First-principles data

r2SCAN run on Mg4ZnO5 (space group Immm) finished: calculated Eg = 4.06 eV
HSE06 run on ZnPbSe2 (space group P4/mmm) finished: calculated Eg = 0.00 eV
r2SCAN run on MnMg4N4 (space group P-1) finished: calculated Eg = 0.40 eV
r2SCAN run on Ga8Fe4Ca (space group I4/mmm) finished: calculated Eg = 0.00 eV
mBEEF run on Sc3YMg3, (0001) slab, approximately 13 Å thick, indexed in the unit cell of the ordered structure finished: calculated Eg = 0.00 eV
HSE06 run on VAgBr6 (space group R-3) finished: calculated Eg = 0.85 eV
PBEsol run on CsCl-type ZrCu, [111] axis strained by +4.5%, remaining dimensions unchanged finished: calculated Eg = 0.00 eV
evGW0@PBEsol run on SbF3 (space group Ama2) finished: calculated Eg = 7.12 eV; vs observed: optical gap 4.3 eV (UV-vis-NIR absorption edge)
HSE03 run on LaYH2I4 (space group C2/m) finished: calculated Eg = 3.41 eV
HSE06 run on cubic perovskite rubidium nickel fluoride finished: calculated Eg = 6.15 eV
HSE06+D3 run on InSiTe3 (space group P-31m), sheet, 2 layers finished: calculated Eg = 1.28 eV
HSE06 with spin-orbit coupling run on zinc-blende GaSb (space group F-43m), on the r2SCAN+rVV10 structure finished: calculated Eg = 0.63 eV; vs observed: band gap 0.68 eV (zinc-blende, direct)
HSE06 run on CuBiPbTe3 (space group Pnma) finished: calculated Eg = 0.90 eV
HSE12s run on PdPt8, (110) slab, parent-cubic {100} orientation, thickness of about 12 Å, with replacement of the outermost platinum by iridium finished: calculated Eg = 0.00 eV
HSE06 run on MoZnN2 (space group P63mc) finished: calculated Eg = 0.56 eV
r2SCAN run on Pb2Ti2HfC2 (space group R-3m) finished: calculated Eg = 0.00 eV